Computed values

As measured, LaAlO3 (Pm-3m) has a volume of 11.11 Å³/atom (diffraction). When cubic perovskite lanthanum aluminate is calculated with r2SCAN meta-GGA, the volume per atom is 10.9 Å³/atom. In the lab, Bi4(P2Se6)3 (P-1) shows a volume of 26.32 Å³/atom (293 K, diffraction). We ran r²SCAN+rVV10 on α-Bi4(P2Se6)3 and found that its volume per atom is 26.9 Å³/atom.